DFT results

Crystal  Symmetry  Functional  Debye temperature θ<sub>D</sub> [K]  expt.
vulcanite CuTe  Pmmn, no. 59  HSE06+D3  243  -
Mn<sub>2</sub>BaSb<sub>2</sub>  I4/mmm, no. 139  HSE06  203  Debye temperature = 202 K (tetragonal ThCr2Si2-type, calorimetric, heat capacity)